| compound | space group | system | theory | remark | result | experiment |
|---|---|---|---|---|---|---|
| Ag2HgSnTeS3 | Cm | - | r2SCAN+rVV10 | - | CBM effective mass 0.08 m₀ | - |
| Ga2SSi | #122 | uniaxially strained by +2% along [100], zero transverse strain | DFT (r2SCAN) | - | softest optical mode frequency at q = 0 (negative if unstable) 83.75 cm⁻¹; ε_∞ (isotropic average) 10.31; directionally averaged long-wavelength refractive index 3.211 | - |
| intermetallic NiAu3 | #123 | - | DFT (r2SCAN) | - | ε_2 at 3 eV excluding the intraband (Drude) term 9.1; ε_2 at 5 eV excluding the intraband (Drude) term 5.6 | - |
| beryllium mercury zinc selenide BeHg2Zn2Se5 | #119 | -1.2% axial strain in the [100] direction | PET-OMAD-S+D3(BJ) (machine-learned potential) | - | softest optical mode frequency at q = 0 (negative if unstable) 23.31 cm⁻¹ | - |
| Ge2O12Y5(11-2) slab | #12 | O-terminated, with GeO4, O and 5 Y beneath | DFT (r2SCAN) | - | directionally averaged tensile surface stress 1.8 N/m | - |
| ordered In0.75Al0.25P0.25As0.75 | #25 | external pressure of 1 GPa | DFT (r2SCAN) | - | volume per atom 26 Å³ per atom | - |
| ErBi2O4Cl | P4/mmm | (102) surface, ending in O over O and Bi, from the bulk band edges | hybrid DFT (HSE06) | 4f levels left out | surface ionisation energy 6.4 eV | - |
| thallium cobalt osmium oxide TlCoOsO6 | #149 | - | r2SCAN+U | - | net magnetization 0.1 μB per atom | - |
| zirconium zinc antimonide Zr2ZnSb3 | #115 | - | DFT (r2SCAN) | - | calculated fundamental gap including spin–orbit effects 0.00 eV | - |
| intermetallic Mn2CrGa | #225 | - | DFT (r2SCAN) | - | shear modulus of elasticity 50.6 GPa; elastic modulus 129 GPa; Poisson ratio 0.27; density 6.64 g/cm3; incompressibility K 93.6 GPa; A^U 3.2 | - |
| C5H3O5N3 | Pna21 | - | r2SCAN+rVV10 | - | volume per atom 10 Å³ per atom | volume 10.66 Å³/atom (298 K, diffraction) |
| intermetallic Y2RhAuIn4 | #38 | - | DFT (r2SCAN) | - | ⟨q_Bader⟩(Y) 1.67 e; ⟨q_Bader⟩(Rh) -1.35 e; ⟨q_Bader⟩(Au) -1.53 e; ⟨q_Bader⟩(In) -0.12 e | - |
| CsCl-type TeTh | - | - | r2SCAN+rVV10 | - | free-carrier plasma frequency 4.36 eV; RMS Fermi velocity 7.04 ×10⁵ m/s; figure of merit ρ_0λ 18.9 ×10⁻¹⁶ Ω m² | - |
| Nd2B6O10(OH)4·H2O | #15 | - | r2SCAN+rVV10 shifted to the HSE06 gap | - | static index of refraction (electronic only) 1.66; ion-clamped dielectric constant 2.74; index of refraction at 589 nm 1.67; long-wavelength birefringence 0.026; Δn(589 nm) 0.027; ν_d 75 | - |
| lanthanum iridium tin germanide LaIr2SnGe | #129 | Al_Ge, substitution level 1/8 | hybrid DFT (HSE06) | - | density of states N(E) averaged over approximately E_F ± 0.4 eV 0.460 states/eV per atom | - |
| intermetallic ScMgRh4In2 | #123 | - | DFT (r2SCAN) | - | free-carrier plasma frequency 3.82 eV; RMS Fermi velocity 6.13 ×10⁵ m/s; figure of merit ρ_0λ 23.8 ×10⁻¹⁶ Ω m²; ħω_p,min 3.80 eV; maximum plasma frequency 3.88 eV; electrical resistivity times electron mean free path (ρ·λ) for transport along the best axis 23.4 ×10⁻¹⁶ Ω m² | - |
| largely disordered Lu3W gate electrode on a-HfSiO4, with 7 O/nm² at the interface | - | - | DFT (r2SCAN) | a learned potential made the glass; this method failed its lab check | effective metal work function 3.593 eV | - |
| YNiCu2Zn | Imm2 | - | DFT (r2SCAN) | - | density of electronic states at ε_F 0.52 per eV per atom | - |
| europium gallium iodide EuGa2I6 | #146 | - | r2SCAN+rVV10 | - | magnitude of m_s(Eu) with SOC 6.90 μ_B; total m_s (with SOC) 6.98 μB per formula unit | - |
| intermetallic Ti2W | #139 | (001) in-plane biaxial strain of +1.5% | vdW-DF2 | - | volume per atom 18 Å³ per atom | - |
| Sr3SnO(110) on InAs(110) | - | - | r2SCAN+rVV10 with HSE06 band edges | this method failed a lab check: a barrier's change between two metals on one substrate | n-type SBH -0.59 eV; p-type SBH 0.88 eV | - |
| beta-AgBiSe2 | - | - | GW (G0W0 from r2SCAN) | - | calculated smallest direct gap 1.31 eV; quasiparticle renormalization factor Z at the VBM 0.76; quasiparticle weight at the conduction band minimum 0.79; calculated min. direct gap (incl. SOC) 0.96 eV | - |
| intermetallic TiMoPt2 | #47 | - | DFT (r2SCAN) | - | volume per atom 15 Å³ per atom | - |
| Pu3Co | Cmcm | - | DFT (r2SCAN) | - | electric field gradient (EFG) V_zz at cobalt nuclei 4.60 ×10²¹ V/m²; EFG asymmetry (Co) 0.37; magnitude of e²qQ/h at the Co site 46.7 MHz; Co NQR frequency ν_NQR (highest line) 9.87 MHz | - |